r²SCAN gives Ti8NiSn2 in Cm an energy above hull of 67 meV/atom, a cohesive energy of 4.68 eV/atom, a states at Fermi level of 0.48 per eV per atom, an unenhanced Sommerfeld coefficient of 12.3 mJ/(mol K²), a density of 5.93 g/cm³ and a formation energy with spin-orbit coupling of -0.259 eV/atom. r²SCAN gives YSn2 in Cmmm an energy above hull of 25 meV/atom, a cohesive energy of 4.16 eV/atom, a states at Fermi level of 0.37 per eV per atom, an unenhanced Sommerfeld coefficient of 2.58 mJ/(mol K²), a density of 6.85 g/cm³ and a formation energy with spin-orbit coupling of -0.616 eV/atom. Experimentally, YSn2 (Cmcm) has a formation enthalpy of -195 kJ/mol (at room temperature, by calorimetry). r²SCAN predicts that ScMoRh6 in P4/mmm has an energy above hull of 0.0 meV/atom, a cohesive energy of 5.77 eV/atom, a states at Fermi level of 0.55 per eV per atom, an unenhanced Sommerfeld coefficient of 10.40 mJ/(mol K²) and a density of 10.96 g/cm³. r²SCAN predicts that LiPa5Se8 in I-4 has an energy above hull of 64 meV/atom, a cohesive energy of 5.35 eV/atom, a states at Fermi level of 0.50 per eV per atom, an unenhanced Sommerfeld coefficient of 16.4 mJ/(mol K²), a density of 8.95 g/cm³ and a formation energy with spin-orbit coupling of -1.502 eV/atom. r²SCAN gives La3Pt2Ge4 in C2/m an energy above hull of 85 meV/atom, a cohesive energy of 5.32 eV/atom, a states at Fermi level of 0.49 per eV per atom, an unenhanced Sommerfeld coefficient of 10.53 mJ/(mol K²), a density of 8.91 g/cm³ and a formation energy with spin-orbit coupling of -1.021 eV/atom. r²SCAN gives MgRh3Ir2 in C2/m an energy above hull of 58 meV/atom, a cohesive energy of 5.53 eV/atom, a states at Fermi level of 0.93 per eV per atom, an unenhanced Sommerfeld coefficient of 13.20 mJ/(mol K²), a density of 14.02 g/cm³ and a formation energy with spin-orbit coupling of -0.162 eV/atom. r²SCAN gives BaZn3Al2 in Cmcm an energy above hull of 23 meV/atom, a cohesive energy of 2.52 eV/atom, a states at Fermi level of 0.28 per eV per atom, an unenhanced Sommerfeld coefficient of 4.02 mJ/(mol K²) and a density of 5.23 g/cm³. r²SCAN gives Sc5Rh4Pt in P4/mmm an energy above hull of 10 meV/atom, a cohesive energy of 5.87 eV/atom, a states at Fermi level of 0.41 per eV per atom, an unenhanced Sommerfeld coefficient of 9.6 mJ/(mol K²), a density of 8.23 g/cm³ and a formation energy with spin-orbit coupling of -1.107 eV/atom. r²SCAN predicts that LaSnGe in Cmcm has an energy above hull of 20 meV/atom, a cohesive energy of 4.43 eV/atom, a states at Fermi level of 0.46 per eV per atom, an unenhanced Sommerfeld coefficient of 3.27 mJ/(mol K²), a density of 6.64 g/cm³ and a formation energy with spin-orbit coupling of -0.738 eV/atom. r²SCAN predicts that La2Pd4CuSi3 in P-4m2 has an energy above hull of 14 meV/atom, a cohesive energy of 5.06 eV/atom, a states at Fermi level of 0.50 per eV per atom, an unenhanced Sommerfeld coefficient of 11.7 mJ/(mol K²) and a density of 7.70 g/cm³. r²SCAN predicts that Y2Co14B in P42/mnm has an energy above hull of 13 meV/atom, a cohesive energy of 4.86 eV/atom, a states at Fermi level of 0.84 per eV per atom, an unenhanced Sommerfeld coefficient of 33.7 mJ/(mol K²) and a density of 7.95 g/cm³. r²SCAN predicts that L12 MnNi3 has an energy above hull of 0.0 meV/atom, a cohesive energy of 4.50 eV/atom, a states at Fermi level of 0.44 per eV per atom, an unenhanced Sommerfeld coefficient of 4.12 mJ/(mol K²) and a density of 8.59 g/cm³. r²SCAN gives LaAg3Au in P21/m an energy above hull of 16 meV/atom, a cohesive energy of 3.56 eV/atom, a states at Fermi level of 0.55 per eV per atom, an unenhanced Sommerfeld coefficient of 6.45 mJ/(mol K²), a density of 10.17 g/cm³ and a formation energy with spin-orbit coupling of -0.372 eV/atom. r²SCAN gives Ni6CuGa3 in P21/m an energy above hull of 53 meV/atom, a cohesive energy of 4.28 eV/atom, a states at Fermi level of 0.52 per eV per atom, an unenhanced Sommerfeld coefficient of 12.3 mJ/(mol K²) and a density of 9.13 g/cm³. r²SCAN predicts that La4PdGe2 in I-42d has an energy above hull of 56 meV/atom, a cohesive energy of 4.78 eV/atom, a states at Fermi level of 0.84 per eV per atom, an unenhanced Sommerfeld coefficient of 13.86 mJ/(mol K²) and a density of 6.61 g/cm³. r²SCAN predicts that Hf3RuAl3Si2 in P-62m has an energy above hull of 76 meV/atom, a cohesive energy of 5.75 eV/atom, a states at Fermi level of 0.55 per eV per atom, an unenhanced Sommerfeld coefficient of 11.61 mJ/(mol K²), a density of 8.68 g/cm³ and a formation energy with spin-orbit coupling of -0.694 eV/atom. r²SCAN predicts that CrPd9Au2 in P4/mmm has an energy above hull of 2 meV/atom, a cohesive energy of 4.03 eV/atom, a states at Fermi level of 1.29 per eV per atom, an unenhanced Sommerfeld coefficient of 36.5 mJ/(mol K²), a density of 12.73 g/cm³ and a formation energy with spin-orbit coupling of -0.098 eV/atom. r²SCAN predicts that HfFeCo2 in R-3m has an energy above hull of 96 meV/atom, a cohesive energy of 5.34 eV/atom, a states at Fermi level of 0.84 per eV per atom, an unenhanced Sommerfeld coefficient of 7.92 mJ/(mol K²), a density of 10.92 g/cm³ and a formation energy with spin-orbit coupling of -0.222 eV/atom. r²SCAN gives Zr2Co2Ir2ZnAl in P-4m2 an energy above hull of 53 meV/atom, a cohesive energy of 5.68 eV/atom, a states at Fermi level of 0.29 per eV per atom, an unenhanced Sommerfeld coefficient of 5.52 mJ/(mol K²), a density of 10.74 g/cm³ and a formation energy with spin-orbit coupling of -0.650 eV/atom. r²SCAN gives AgIn in Pmmn an energy above hull of 62 meV/atom, a cohesive energy of 2.63 eV/atom, a states at Fermi level of 0.28 per eV per atom, an unenhanced Sommerfeld coefficient of 1.30 mJ/(mol K²) and a density of 8.99 g/cm³. r²SCAN predicts that La3Co2In3 in P-62m has an energy above hull of 206 meV/atom, a cohesive energy of 3.84 eV/atom, a states at Fermi level of 0.49 per eV per atom, an unenhanced Sommerfeld coefficient of 9.20 mJ/(mol K²) and a density of 7.07 g/cm³. r²SCAN predicts that Mg3Pd2Zn in P4/mmm has an energy above hull of 30 meV/atom, a cohesive energy of 2.99 eV/atom, a states at Fermi level of 0.33 per eV per atom, an unenhanced Sommerfeld coefficient of 4.62 mJ/(mol K²) and a density of 6.00 g/cm³. r²SCAN+rVV10 gives Rb2Cu2VTe4 in C222 an energy above hull of 0.0 meV/atom, a cohesive energy of 3.43 eV/atom, a states at Fermi level of 0.28 per eV per atom, an unenhanced Sommerfeld coefficient of 6.03 mJ/(mol K²), a density of 5.32 g/cm³ and a formation energy with spin-orbit coupling of -0.655 eV/atom. r²SCAN+rVV10 predicts that La2SiAs in Cmcm has an energy above hull of 37 meV/atom, a cohesive energy of 5.38 eV/atom, a states at Fermi level of 0.45 per eV per atom, an unenhanced Sommerfeld coefficient of 4.28 mJ/(mol K²) and a density of 5.63 g/cm³. r²SCAN predicts that CaAg4Zn8 in I4/mmm has an energy above hull of 81 meV/atom, a cohesive energy of 2.04 eV/atom, a states at Fermi level of 0.34 per eV per atom, an unenhanced Sommerfeld coefficient of 10.5 mJ/(mol K²) and a density of 7.51 g/cm³. r²SCAN predicts that Ca2PdCu2 in Immm has an energy above hull of 34 meV/atom, a cohesive energy of 3.55 eV/atom, a states at Fermi level of 0.43 per eV per atom, an unenhanced Sommerfeld coefficient of 5.05 mJ/(mol K²) and a density of 5.20 g/cm³. r²SCAN predicts that Tb2FeSi2 in C2/m has an energy above hull of 28 meV/atom, a states at Fermi level of 0.45 per eV per atom, an unenhanced Sommerfeld coefficient of 5.30 mJ/(mol K²), a density of 7.30 g/cm³ and a net moment without 4f moments of 0.00 μB per formula unit. r²SCAN gives zirconium monoboride (ZrB) in Pnma an energy above hull of 60 meV/atom, a cohesive energy of 6.68 eV/atom, a states at Fermi level of 0.58 per eV per atom, an unenhanced Sommerfeld coefficient of 2.74 mJ/(mol K²) and a density of 6.23 g/cm³. Measurements on ZrB (NaCl type, Fm-3m) find a density of 6.5 g/cm³. r²SCAN+rVV10 gives InCr2V2Te8 in Imm2 an energy above hull of 39 meV/atom, a cohesive energy of 3.54 eV/atom, a states at Fermi level of 0.18 per eV per atom, an unenhanced Sommerfeld coefficient of 5.6 mJ/(mol K²), a density of 6.17 g/cm³ and a formation energy with spin-orbit coupling of -0.459 eV/atom. r²SCAN gives Sc8As3Se4S in R-3m an energy above hull of 18 meV/atom, a cohesive energy of 5.18 eV/atom, a states at Fermi level of 0.44 per eV per atom, an unenhanced Sommerfeld coefficient of 16.5 mJ/(mol K²) and a density of 4.80 g/cm³. r²SCAN gives Ti2Nb4C3Sb3 in C2/c an energy above hull of 30 meV/atom, a cohesive energy of 6.06 eV/atom, a states at Fermi level of 0.32 per eV per atom, an unenhanced Sommerfeld coefficient of 9.0 mJ/(mol K²), a density of 7.68 g/cm³ and a formation energy with spin-orbit coupling of -0.600 eV/atom. r²SCAN gives Y2Sc3Sn2 in C2/m an energy above hull of 87 meV/atom, a cohesive energy of 4.40 eV/atom, a states at Fermi level of 0.62 per eV per atom, an unenhanced Sommerfeld coefficient of 10.22 mJ/(mol K²), a density of 4.86 g/cm³ and a formation energy with spin-orbit coupling of -0.567 eV/atom.